Reported measurements

[experimental] Mn5Si3 (hexagonal, P63/mcm, 16 atoms per cell): cell volume = 199 Å³
[experimental] NbSi2 (hexagonal, P6222, 9 atoms per cell): cell volume = 129.8 Å³
[experimental] Pr7Al7Co6 (P4/mbm, Z = 2, diffraction): cell volume = 803.5 Å³
[experimental] Gd3Ga5O12 (garnet, Ia-3d, Z = 8, bulk): cell volume = 1900 Å³